| compound | space group | case | functional | remark | result | expt. |
|---|---|---|---|---|---|---|
| Sr4MgPd | F-43m | - | DFT (r2SCAN) | - | shear modulus 10 GPa; Young's modulus 27 GPa | - |
| Fe3Sb2 | C2/m | - | r2SCAN+rVV10 | the magnetic order is undecided | largest atomic moment 2.80 μB; magnetisation 0.94 T; size of the spin polarisation at Fermi level 48 %; lead of parallel spins over the best other order 0.0 meV per magnetic atom | - |
| C4H6As10 | P2_1/c | - | rVV10 | - | volume 18.0 Å³ per atom | - |
| ZnCr2O4 | Fd-3m | - | rev-vdW-DF2 | in its own antiferromagnetic order | net moment 0.00 μB per atom | - |
| IrGe4 | Ccce | - | DFT (r2SCAN) | - | elastic constant (C44) 32.1 GPa; elastic constant (C55) 97.6 GPa; elastic constant (C66) 51.4 GPa | - |
| Ba2SeS | R-3m | - | r2SCAN and r2SCAN+rVV10 | - | electronic permittivity 4.61; ionic permittivity 7.67; refractive index 2.15; birefringence 0.002; reflectance below the gap 0.133; electronic polarisability 17.9 Å³ per formula unit | - |
| orthorhombic TiB(001) with a cubic V3Si(100) overlayer | - | - | r2SCAN+rVV10 | - | work of separation 4.84 J/m²; shortest distance across 2.04 Å; contact potential -0.365 eV | - |
| GdRu2Ge2 | I4/mmm | - | DFT (r2SCAN) | - | magnetisation 0.94 T; spin polarisation at Fermi level -9 % | saturation moment per atom 1.4 μB (in a saturating field, 2 K, vibrating-sample magnetometry) |
| glaserite-type tripotassium sodium diselenate | P-3m1 | - | DFT (r2SCAN) | - | bulk modulus 34 GPa | - |
| Bi5O7Br | Cmce | - | hybrid DFT (HSE06) | - | calculated band gap 3.95 eV | - |
| MgInAlS4 | I-4 | temperature: 600 K | DFT (r2SCAN) | - | lattice thermal conductivity 3.6 W/(m K); isotopically pure lattice thermal conductivity 3.6 W/(m K); lattice thermal conductivity in 100 nm grains 2.2 W/(m K); lattice thermal diffusivity 2.2 mm²/s; isochoric heat capacity 1.66 MJ/(m³ K); heat capacity weighted anharmonic linewidth percent of frequency 2.6 | - |
| CaY2S4 | Pnma | - | DFT (r2SCAN) | - | mean Bader basin volume (Ca) 14.2 Å³; mean Bader basin volume (Y) 14.4 Å³; mean Bader basin volume (S) 30.8 Å³ | - |
| Cs3RhF6 | C2/m | uniaxially strained by +2% along [010] | DFT (r2SCAN) | - | volume 21.4 Å³ per atom | - |
| Fe4Rh | I4/m | - | DFT (r2SCAN) | - | electrons per atom (filled shells, Fe 3d) 6.7; band centre from the Fermi level (filled shells, Fe 3d) -2.61 eV; electrons per atom (filled shells, Rh 4d) 8.4; band centre from the Fermi level (filled shells, Rh 4d) -3.03 eV | - |
| Fe4CoGe2 | R-3m | - | DFT-PBEsol | - | electron phonon coupling lambda (carriers by spin, minority) 0.25; transport electron phonon coupling (carriers by spin, minority) 0.24 | - |
| Hg2CdZnTe4 | I-42m | temperature: 600, bands: hse06, carriers: holes, doping: 19 | AMSET without the carriers' screening of phonons (r2SCAN's bands fitted to HSE06's, with spin-orbit coupling) | - | Seebeck coefficient with 10¹⁹ holes per cm³ at 600 K by AMSET 357 μV/K; peak power factor with holes at 600 K by AMSET 12.5 μW/(cm K²); peak power factor with holes at 600 K by AMSET along the best axis 12.9 μW/(cm K²); ratio of the best axis's peak power factor with holes at 600 K by AMSET to the worst axis's at that doping 1.1; peak figure of merit with holes at 600 K for an assumed lattice 0.52 | - |
| La5InS8 | I-4 | temperature: 600 K | DFT (r2SCAN) | - | median free path (heat carriers) 9.8 nm; median speed (heat carriers) 2.2 km/s; median lifetime (heat carriers) 4.1 ps | - |
| Na3Y3NpS8 | R-3m | - | DFT (r2SCAN) | - | energy above hull 14 meV/atom; cohesive energy 4.99 eV/atom; density 3.77 g/cm³; formation energy with spin-orbit coupling -2.079 eV/atom | - |
| BaMg2Sb2 | P-3m1 | interstitial H, in the growth that favours it most | r2SCAN+rVV10 with HSE06 band edges | - | formation energy with Fermi level at valence band top (charge +1) 1.14 eV; formation energy with Fermi level at valence band top (charge -1) 1.96 eV | - |
| Sn3Ge8Si | Pmm2 | neutral V_Sn center (next to 2 Si and 2 Sn), 24-atom supercell | DFT (r2SCAN) | - | mean outward shift of the defect site's first shell of neighbours -0.622 Å; largest shift of a host atom 2.259 Å | - |
| Sr2AgF8 | Immm | - | r2SCAN+SOC | - | magnetic anisotropy constant 0.022 MJ/m³; magnetic anisotropy energy 0.0097 meV per magnetic atom | - |
| ordered In0.5Ga0.5 | Pmmm | - | DFT (r2SCAN) | - | absorption of a small sphere in water (400 to 700 nm) 3.0 μm²/μm³; absorption of a small sphere in water (700 to 1350 nm) 1.0 μm²/μm³ | - |
| ordered Sn0.2Ge0.8Te | Immm | - | r2SCAN+rVV10 | - | energy of formation -0.06 eV per atom | - |
| laitakarite (Bi4Se3) | R-3m | - | HSE06+SOC | - | undoped conductivity over relaxation time (300 K) 34 ×10¹⁸ per Ω m s; undoped conductivity over relaxation time (600 K) 34 ×10¹⁸ per Ω m s; undoped conductivity over relaxation time (900 K) 36 ×10¹⁸ per Ω m s | - |
| tetragonal spinel manganese orthotitanate | - | - | r2SCAN+U and HSE06 | signs depend on the cell's orientation | piezoelectric stress coefficient (e14) -0.02 C/m² | - |
| L21 Co2MnGa | - | uniaxially strained by +4.5% along [111] | DFT-PBEsol | without LO-TO splitting | top optical phonon 273 cm⁻¹ | Co2MnGa (Fm-3m): highest zone-centre phonon 260 cm⁻¹ (film, room-temperature infrared reflectance and transmittance) |
| Pt5NiGe4 | Amm2 | (010)-oriented surface, 6.9 Å thick film | DFT-PBEsol | - | work function 4.89 eV | - |
| Sc2HfTe4 | Cmmm | - | PET-OMat-S (machine-learned potential) | - | energy of formation -1.05 eV per atom | - |
| Re2SCl12 | P21/m | - | r2SCAN+rVV10 | - | mean Bader charge (Re) 1.73 e; mean Bader charge (S) 0.98 e; mean Bader charge (Cl) -0.37 e | - |
| BaMoO4Cl | C2/m | - | hybrid DFT (HSE06) | - | calculated band gap 4.04 eV | - |
| AuGe2Se2 | C2/m | - | hybrid DFT (HSE06) | - | calculated band gap with spin-orbit coupling 0.00 eV | - |
| antiperovskite La3AlN | Pm-3m | - | SCAN | - | energy of formation -0.88 eV per atom | - |